First-principles data

## Hf-Ni-Hg compound HfNi₄Hg [F4̄3m, #216]
TM results
density of states within about 0.2 eV of the Fermi energy: 0.702 states/eV per atom

## CH8N4O4S [P-1], at 2 GPa
r2SCAN+D3(BJ) results
volume per atom: 7.8 Å^3/atom

## CsRbLi₂Zn₂O₄ [C222, #21], +1% uniaxial strain along [001]
r²SCAN results
lowest q = 0 optical phonon frequency ν_opt (minus sign if imaginary): 48.49 cm⁻¹
orientationally averaged electronic relative permittivity ε_r,∞: 3.419
n_avg (long-wavelength limit, mean over directions): 1.849

## cesium platinum phosphide Cs₂PtP₂ [Cmcm, #63]
r2SCAN+rVV10 results
distance to the convex hull: 0.0 meV atom⁻¹
atomisation energy per atom: 3.64 eV/atom
theoretical density: 5.57 g/cm^3
ΔE_f with SOC: -0.669 eV/atom

## MgCdTe2 [P-4m2], Te vacancy
DD-RSH-CAM results
remark: further charges may be stable
transition level ε(0/2+) measured from the VBM: 1.49 eV
transition level ε(0/2+) measured down from the CBM: 1.41 eV
transition level ε(2−/0) measured from the VBM: 2.58 eV
transition level ε(2−/0) measured down from the CBM: 0.32 eV

## Ca-Pt-Au-Ga compound Ca₂Pt₄AuGa₃ [P4̄m2, #115]
r²SCAN results
calcium electric field gradient (V_zz): 2.04 ×10²¹ V/m²
calcium electric field gradient (EFG) asymmetry parameter: 0.12
absolute value of eQV_zz/h at the calcium nucleus: 2.01 MHz
highest ν_NQR(Ca): 0.431 MHz

## CsTlGeF₆ [P312, #149]
HSE results
computed band-gap energy: 5.83 eV

## La2MgGeO6 [R-3], (10-11) surface, ending in half a plane of Mg over O
r²SCAN results
occupied surface-state level above the bulk VBM: 0.11 eV
E_CBM − E_SS (lowest unoccupied surface state): 1.90 eV
tensile surface stress τ averaged over in-plane directions: -0.9 N/m

## lutetium zirconium nitride LuZr₂N₃ [I4/mmm, #139]
GGA-PBEsol results
bulk resistivity × MFP, basal plane: 8.944 10⁻¹⁶ Ω m²
c-axis resistivity–mean free path product: 14.21 10⁻¹⁶ Ω m²
Poisson's ratio (Voigt–Reuss–Hill average): 0.219
longitudinal sound speed in the polycrystalline material: 7.136 km s⁻¹
transverse sound velocity v_t of the polycrystalline aggregate: 4.281 km s⁻¹
Debye temperature derived from elastic moduli: 614.1 K

## InAl₃N₃As [Pm, #6]
GGA-PBEsol results
theoretical density: 4.593 g/cm^3
average nearest-neighbor distance: 1.983 angstrom
lattice parameter a: 5.660 angstrom
cell parameter along the b axis: 3.374 angstrom
lattice parameter c: 5.920 angstrom
angle β between the conventional lattice vectors a and c: 90.13 degrees

## CsZr₆CI₁₄ [Cmce, #64]
r2SCAN+rVV10 results
mean atoms-in-molecules (AIM) basin volume for Cs: 38.9 Å^3
mean atoms-in-molecules (AIM) basin volume for Zr: 15.1 Å^3
mean atoms-in-molecules (AIM) basin volume for C: 16.7 Å^3
mean atoms-in-molecules (AIM) basin volume for I: 42.3 Å^3

## Ag₂S₂O₇ (silver(I) disulfate) [P1̄, #2]
r²SCAN results
ΔE_f: -1.08 eV/atom

## Ca₃MgPAsI₂ [Pm, #6]
GGA-PBEsol results
remark: without LO-TO splitting
highest phonon wavenumber at q = 0 (without LO–TO splitting): 296 cm⁻¹

## B2 IrAl [Pm-3m]
r2SCAN+D4 results
ΔE_f: -1.05 eV/atom
experiment: formation enthalpy = -185 kJ/mol (by direct synthesis calorimetry)

## silver boride AgB [R3̄m, #166]
GGA-PBEsol results
density of states within about 0.2 eV of the Fermi energy: 0.279 states/eV per atom

## junction between GaSb₀.₈₁₂₅As₀.₁₈₇₅ and AlAs grown on In₀.₃₆₂₅Ga₀.₆₃₇₅As(110)
HSE06 with spin–orbit coupling results
conduction band offset (second layer relative to the first layer): 0.0764 eV
valence band offset (first layer relative to the second layer): 1.31 eV
computed bandgap of the first layer: 0.489 eV
computed bandgap of the second layer: 1.87 eV

## potassium lithium indium oxide KLiIn₂O₄ [Cmcm, #63]
r²SCAN results
distance to the convex hull: 44 meV atom⁻¹
atomisation energy per atom: 4.16 eV/atom
theoretical density: 5.58 g/cm^3

## YCo₂SiC [Cmcm, #63]
r²SCAN results
plasma frequency ω_p: 3.12 eV
RMS Fermi velocity: 3.75 ×10⁵ m/s
electrical resistivity times electron MFP: 20.2 ×10⁻¹⁶ Ω m²
lowest plasma frequency ω_p: 2.74 eV
maximum plasma energy ħω_p: 3.36 eV
electrical resistivity times electron mean free path (ρ·λ) for transport along the best axis: 17.7 ×10⁻¹⁶ Ω m²

## CdAlSbS [R3m, #160], substitutional F impurity at the S site
HSE results
remark: further charges may be stable
transition level ε(1−/1+) measured from the VBM: 0.99 eV
transition level ε(1−/1+) measured down from the CBM: 0.05 eV

## iron germanide Fe₇Ge₄ [P6̄m2, #187]
r²SCAN results
plasma frequency ω_p: 4.59 eV
RMS Fermi velocity: 4.83 ×10⁵ m/s
electrical resistivity times electron MFP: 13.4 ×10⁻¹⁶ Ω m²
lowest plasma frequency ω_p: 3.32 eV
maximum plasma energy ħω_p: 5.11 eV
electrical resistivity times electron mean free path (ρ·λ) for transport along the best axis: 10.9 ×10⁻¹⁶ Ω m²

## NH₄Al(CO₃)(OH)₂ (AACH) [Pnma, #62]
r2SCAN+rVV10 results
mean atoms-in-molecules (AIM) basin volume for N: 15.6 Å^3
mean atoms-in-molecules (AIM) basin volume for H: 2.1 Å^3
mean atoms-in-molecules (AIM) basin volume for Al: 3.2 Å^3
mean atoms-in-molecules (AIM) basin volume for C: 3.2 Å^3
mean atoms-in-molecules (AIM) basin volume for O: 14.9 Å^3

## titanium platinum antimonide Ti₃Pt₄Sb₄ [I4̄2m, #121]
r²SCAN results
mass-specific isochoric heat capacity at 298 K: 0.183 kJ/(kg K)

## rubidium potassium platinum oxide RbK₂PtO₄ [I4̄m2, #119]
r²SCAN results
E_coh with spin-orbit coupling: 3.60 eV/atom

## thallium silver strontium fluoride TlAgSrF₆ [P4₂nm, #102]
r2SCAN shifted to the HSE06 gap results
photon energy at which the direct absorption coefficient reaches 1 μm⁻¹: 3.11 eV
computed offset of the absorption onset above the band gap: 0.32 eV
photon energy at which the direct absorption coefficient reaches 10 μm⁻¹: 3.84 eV
direct optical absorption coefficient α at λ = 589 nm: 0.00 per μm
limiting efficiency of a 0.5-micrometre-thick solar cell based on the direct absorption spectrum: 3.4 %

## Nb-Pt compound NbPt₂ [Fd3̄m, #227]
GGA-PBEsol results
remark: without LO-TO splitting
highest phonon wavenumber at q = 0 (without LO–TO splitting): 307 cm⁻¹

## K₂Pb(SeO₃)₂ [R3̄m, #166]
r²SCAN results
computed direct band gap with SOC: 3.65 eV

## Fm-3m CsH(110) on Fd-3m La2Hf2O7(110)
r2SCAN+rVV10 results
interfacial work of separation: 0.67 J/m2
shortest nearest-neighbour distance across the interface: 2.01 angstrom
interface dipole Δ: -0.90 eV

## bismuth titanium oxide Bi₂TiO₅ [Cmc2₁, #36], at 300 K
r²SCAN results
κ_lat: 1.3 W m-1 K-1
lattice thermal conductivity without isotope scattering: 1.3 W m-1 K-1
lattice thermal conductivity at a grain size of 100 nm: 1.2 W m-1 K-1
phonon thermal diffusivity: 0.62 mm²/s
volumetric heat capacity at constant volume: 2.16 MJ/(m³ K)
C_v-weighted anharmonic phonon linewidth as % of frequency: 6.0

## C10H8ClCuN2S [P-1]
r2SCAN+rVV10 results
modulus of rigidity: 6.6 GPa
elastic modulus: 17.3 GPa
Poisson coefficient: 0.31
theoretical density: 1.91 g/cm^3
bulk modulus (K): 14.2 GPa
A_U: 3.1

## Ag-Au-Zn compound AgAu₄Zn₃ [P4/mmm, #123]
r²SCAN results
reflectance at 450 nm: 67 %
reflectance at 550 nm: 73 %
reflectance at 633 nm: 81 %
reflectance at 650 nm: 83 %

## magnesium cobalt germanide MgCo₆Ge₆ [P6/mmm, #191]
r²SCAN results
resistivity × MFP, worst axis: 54.8 ×10⁻¹⁶ Ω m²

## NH4MnAs3S6 [R3]
r2SCAN and PBEsol+U results
second-order elastic constant C15: -2.3 GPa